Simulation summary

Calculations on trigonal LaO₆Rh₂ [P-31m] with r2SCAN yield a VB1–VB2 splitting in the spin channel of the VBM of 0.00 eV.
Calculations on cubic C₆Mn₂₁W₂ [Fm-3m] with r2SCAN yield a Vzz(W) of 1.51 ×10²¹ V/m², a quadrupole asymmetry parameter for tungsten of 0.74, a Vzz(C) of 0.58 ×10²¹ V/m² and a quadrupole asymmetry parameter for carbon of 0.02.
Calculations on HfGe₂ in contact with AlAs(110) with r2SCAN with HSE06 band edges (remark: this method failed a lab check: a barrier's change between two contacts on one III–V crystal; this method failed a lab check: a barrier's change between two nitrides or other such compounds on Si or Ge) yield a ΦBn of 0.865 eV and a ΦBp of 1.13 eV.
With r2SCAN, we obtain for tetragonal NaO₄VZn [I-4] a me* in the ab plane of 2.0 m_0 and an electron effective mass along the c axis of 1.8 m_0.
Calculations on stishovite (SiO2) [P42/mnm] (-3% uniaxial strain along [100], other dimensions held) with HSE06 yield a calculated energy band gap of 8.14 eV. As measured, unstrained SiO2 (P42/mnm) has an optical gap of 8.75 eV (single crystal, 290 K, optical absorption threshold).
Calculations on tetragonal AsCoPt [P4/nmm] with PBEsol yield an E_f of -0.22 eV atom⁻¹.
Calculations on monoclinic AsCa₂Pt₆ [C2/m] with r2SCAN yield an average volume per atom of 18.1 Å³ per atom.
Calculations on gamma-silver sulfide iodide with r2SCAN yield an effective LO phonon energy ħω_LO of 13 meV.
Calculations on cubic AlMg₂NbO₆ [Fm-3m] with HSE06 yield a calculated minimum direct energy gap of 3.157 eV.
Calculations on tetragonal MnPt₃Ti₂ [P4/mmm] with r2SCAN yield a ⟨V_Bader⟩(Ti) of 9.7 Å3, a ⟨V_Bader⟩(Mn) of 10.6 Å3 and a ⟨V_Bader⟩(Pt) of 20.3 Å3.
Calculations on cubic InPdPtTi [F-43m] with PBEsol yield a softest optical mode frequency at q = 0 (negative if unstable) of 63.48 1/cm.
With r2SCAN+U, we obtain for cubic O₇Si₂V₂ [Fd-3m] a TC of 21 K, a mean-field ordering temperature of 40 K, a θCW of 40 K, a magnon bandwidth of 15 meV, a spin wave stiffness parameter Dsw of 9.8 meV Å² and a micromagnetic exchange constant of 0.16 pJ/m.
Calculations on rhombohedral BaCuIrSr [R3m] with r2SCAN+rVV10 yield an interband contribution to ε2 at 0.5 eV of 30, an interband contribution to ε2 at 0.75 eV of 53, an interband contribution to ε2 at 1 eV of 30, an interband contribution to ε2 at 1.25 eV of 16, an interband contribution to ε2 at 1.5 eV of 13 and an interband contribution to ε2 at 2 eV of 12.
Calculations on orthorhombic CoInS₃Zr [Cmcm] with r2SCAN yield an electron effective mass mn* (density of states) of 1.7 m_0, a Nc at room temperature of 5.7e+19 cm⁻³, a gap to the next-higher conduction band in the same spin channel of 0.04 eV, an effective hole mass of 0.69 m_0, a density of states effective mass of holes of 1.0 m_0 and a Nv at room temperature of 2.6e+19 cm⁻³.
Calculations on orthorhombic Fe₅Pt₃ [Cmmm] with r2SCAN with spin–orbit coupling yield a magnetic anisotropy constant K of 5.49 MJ/m³, a magnetocrystalline anisotropy energy of 0.74 meV per magnetic atom, a magnetocrystalline anisotropy field μ₀H_A of 7.8 T, a hardness parameter κ of 1.49, an upper limit of the energy product of 620 kJ/m³ and a spin magnetization of 1.77 T.
With r2SCAN with HSE06 band edges, we obtain for a crystalline ScWN₂/HfO₂ stack (remark: a learned potential made the glass; doubtful) a ΦBp of 4.291 eV.
With r2SCAN, we obtain for a neutral Sr self-interstitial (Srᵢ) in orthorhombic ordered Sr₀.₅Ca₀.₅Ag [Pmma] (32 atoms per supercell) a mean density of states in a window of roughly ±0.4 eV centred on EF of 0.569 states/eV per atom.
With r2SCAN, we obtain for rhombohedral Mg₁₇Y₂ [R-3m] a D_calc of 2.16 g/cm3, a formation energy with respect to competing phases of 14 meV per atom, a crystal binding energy relative to isolated atoms of 1.99 eV atom⁻¹ and a DOS at the Fermi level of 0.39 per eV per atom.
Calculations on triclinic C₂₄H₄₀FeN₂O₄ [P-1] with r2SCAN+rVV10 yield an E_above_hull of 102 meV per atom, a crystal binding energy relative to isolated atoms of 4.53 eV atom⁻¹ and a D_calc of 1.33 g/cm3.
With r2SCAN, we obtain for monoclinic CaCu₂Sn₂ [C2/m] (-1.5% [001] uniaxial strain, lateral dimensions fixed) a mean nearest-neighbour distance of 2.654 angstrom, a shortest Ca–X distance (X in the first shell) of 3.085 angstrom and a maximum distance from Ca to its first-shell neighbors of 3.831 angstrom.
With PBEsol, we obtain for orthorhombic Al₅Cu₃Sc₂ [Cmc2₁] a shear modulus μ of 57 GPa and an elastic modulus of 145 GPa.
With r2SCAN+rVV10, we obtain for AgInI2 [C2/m] an E_f of -0.36 eV atom⁻¹.
With r2SCAN with spin–orbit coupling, we obtain for free holes in monoclinic F₂OSn₂ [C2/m] a highest power factor normalised by the relaxation time at room temperature of 17 ×10¹⁰ W/(m K² s), a highest power factor normalised by the relaxation time at 600 K of 32 ×10¹⁰ W/(m K² s) and a highest power factor normalised by the relaxation time at 900 K of 45 ×10¹⁰ W/(m K² s).
Calculations on the strontium 3d core state in monoclinic Ga₄O₇Sr [C2/c] (reference: strontium, in space group 225) with r2SCAN yield a core-electron binding energy (CEBE) measured from the VB top of 131.28 eV, a XPS binding energy shift of -2.92 eV, an initial-state core-level shift of -5.02 eV and a final-state contribution to the CLS of 2.10 eV.